DFT results

formula & space group & case & functional & result & experimental value \\
\hline
MgZnSn & F-43m & - & PET-OMAD-S (machine-learned potential) & lowest optical phonon at the zone centre (negative if imaginary) 156.6 cm⁻¹; mean linear thermal expansion coefficient at 300 K 26.18 10⁻⁶/K; mean Grüneisen parameter at 300 K 2.301; heat capacity at constant pressure at 300 K 75.48 J/(mol K); entropy at 298.15 K 112.05 J/(mol K) & - \\
P₈Cl & C2/m & - & a learned potential, harmonic, on a structure that the potential relaxed and DFT didn't & ratio of the lowest phonon gap's upper edge to its lower (1 if there is no gap) by a learned potential 1.26; zero-point energy by a learned potential 53.6 meV per atom; vibrational entropy at 298 K by a learned potential 208.8 J/(mol K) & - \\
ε-ZrH₂ & - & at a pressure of 10 GPa & GGA-PBEsol & lowest optical phonon at the zone centre (negative if imaginary) 1172 cm⁻¹; mean linear thermal expansion coefficient at 300 K 4.011 10⁻⁶/K; mean Grüneisen parameter at 300 K 1.133; heat capacity at constant pressure at 300 K 27.993 J/(mol K); entropy at 298.15 K 31.86 J/(mol K) & ZrH2 (I4/mmm) at ambient pressure: linear thermal expansion coefficient = 9.3 10⁻⁶/K (polycrystal, 297 to 573 K, X-ray diffraction), heat capacity = 31 J/(mol K) (single crystal, 298 K), standard entropy = 35.01 J/(mol K) (298.15 K, evaluated compilation) \\
LaAgSb₂ & P4/nmm & at a pressure of 2 GPa & PET-OMAD-S (machine-learned potential) & lowest optical phonon at the zone centre (negative if imaginary) 49.40 cm⁻¹; mean linear thermal expansion coefficient at 300 K 14.40 10⁻⁶/K; mean Grüneisen parameter at 300 K 1.871; heat capacity at constant pressure at 300 K 100.04 J/(mol K); entropy at 298.15 K 181.44 J/(mol K) & LaAgSb2 (P4/nmm) at ambient pressure: linear thermal expansion coefficient = 15 10⁻⁶/K (single crystal, 300 K, capacitive dilatometry of Bud'ko et al.) \\
antifluorite Mg₂Ge & - & at a pressure of 4.5 GPa & GGA-PBEsol & lowest optical phonon at the zone centre (negative if imaginary) 244.7 cm⁻¹; mean linear thermal expansion coefficient at 300 K 11.34 10⁻⁶/K; mean Grüneisen parameter at 300 K 1.268; heat capacity at constant pressure at 300 K 69.09 J/(mol K); entropy at 298.15 K 82.56 J/(mol K) & Mg2Ge (Fm-3m) at ambient pressure: linear thermal expansion coefficient = 15 10⁻⁶/K (300 K, quoted from Chung et al.), Grüneisen parameter = 1.38 (high-temperature value, thermal expansion), heat capacity = 16.62 cal/(mol K) (298 K), standard entropy = 20.67 cal/(mol K) (298 K) \\
YScSb2 & P4/mmm & - & GGA-PBEsol & mean linear thermal expansion coefficient at 300 K 11.06 10⁻⁶/K; mean Grüneisen parameter at 300 K 1.495; heat capacity at constant pressure at 300 K 97.24 J/(mol K); entropy at 298.15 K 150.04 J/(mol K) & - \\
AlB2-type NbB2 & P6/mmm & - & GGA-PBEsol & lowest optical phonon at the zone centre (negative if imaginary) 436.2 cm⁻¹; mean linear thermal expansion coefficient at 300 K 5.620 10⁻⁶/K; thermal expansion coefficient across the c axis at 300 K 3.012 10⁻⁶/K; thermal expansion coefficient along the c axis at 300 K 10.84 10⁻⁶/K; mean Grüneisen parameter at 300 K 1.705; heat capacity at constant pressure at 300 K 49.50 J/(mol K) & linear thermal expansion coefficient = 8 10⁻⁶/K (300 to 1300 K), linear thermal expansion coefficient = 5.51 10⁻⁶/K (polycrystal, in the basal plane, 298 to 1023 K, high-temperature X-ray diffraction), linear thermal expansion coefficient = 8.4 10⁻⁶/K (along c), heat capacity = 11.445 cal/(mol K) (298 K) \\
cristobalite-type BPO4 & I-4 & - & PET-OMAD-S (machine-learned potential) & lowest optical phonon at the zone centre (negative if imaginary) 223.1 cm⁻¹; mean linear thermal expansion coefficient at 300 K 3.540 10⁻⁶/K; thermal expansion coefficient across the c axis at 300 K 5.604 10⁻⁶/K; thermal expansion coefficient along the c axis at 300 K -0.588 10⁻⁶/K; mean Grüneisen parameter at 300 K 0.264; heat capacity at constant pressure at 300 K 80.16 J/(mol K) & linear thermal expansion coefficient = 9.4 10⁻⁶/K (powder, 298 to 1173 K, high-temperature X-ray diffraction), linear thermal expansion coefficient = 12.9 10⁻⁶/K (powder, in the basal plane, 298 to 1173 K, high-temperature X-ray diffraction), linear thermal expansion coefficient = 2.1 10⁻⁶/K (powder, along c, 298 to 1173 K, high-temperature X-ray diffraction) \\
B3 AlP & - & - & PET-OMAD-S (machine-learned potential) & mean linear thermal expansion coefficient at 300 K 2.861 10⁻⁶/K; mean Grüneisen parameter at 300 K 0.423; heat capacity at constant pressure at 300 K 41.48 J/(mol K); entropy at 298.15 K 43.00 J/(mol K) & linear thermal expansion coefficient = 4.5 10⁻⁶/K (300 K), heat capacity = 10 cal/(mol K) (298 K), standard entropy = 11.3 cal/(mol K) (298 K) \\
ZnGeN₂ & Pna2₁ & temperature: 300 & PET-MAD, anharmonic (SCPH), at 300 K, on a structure that the potential relaxed and DFT didn't & volume at 300 K by SCPH in a learned potential 11.45 Å³ per atom; vibrational entropy at 300 K by SCPH in a learned potential 67.2 J/(mol K) & - \\
LiPrHoAl & F-43m & - & PBEsol, quasi-harmonic to first order, at constant pressure & heat capacity at constant pressure at 300 K by PBEsol 96.8 J/(mol K) & - \\
Dy₂BiN & P4/nmm & - & PBEsol, quasi-harmonic to first order, at constant pressure, with the electrons' part, if any & heat capacity at constant pressure at 300 K by PBEsol 92.0 J/(mol K) & - \\
ScZr & Fd3̄m & - & PBEsol, quasi-harmonic to first order, at constant pressure & heat capacity at constant pressure at 300 K by PBEsol 50.8 J/(mol K) & - \\
Al₂NP & P4̄m2 & - & GGA-PBEsol & lowest optical phonon at the zone centre (negative if imaginary) 210.1 cm⁻¹; mean linear thermal expansion coefficient at 300 K 3.693 10⁻⁶/K; mean Grüneisen parameter at 300 K 0.646; heat capacity at constant pressure at 300 K 76.12 J/(mol K); entropy at 298.15 K 67.72 J/(mol K) & - \\
beta-cristobalite SiO₂ & I4̄2d & - & GGA-PBEsol & lowest optical phonon at the zone centre (negative if imaginary) 125.7 cm⁻¹; mean Grüneisen parameter at 300 K 0.439; heat capacity at constant pressure at 300 K 45.45 J/(mol K); entropy at 298.15 K 42.84 J/(mol K) & SiO2 (amorphous): heat capacity = 45 J/(mol K) (300 K); SiO2 (α): standard entropy = 41.8 J/(mol K) (298.15 K); SiO2 (α-quartz, P3121): Grüneisen parameter = 0.667 (293 K, from measured expansion, bulk modulus and heat capacity) \\
BaNi₂Ge₂ & Pnma & - & PBEsol, quasi-harmonic to first order, at constant pressure, with the electrons' part, if any & heat capacity at constant pressure at 300 K by PBEsol 120.5 J/(mol K) & - \\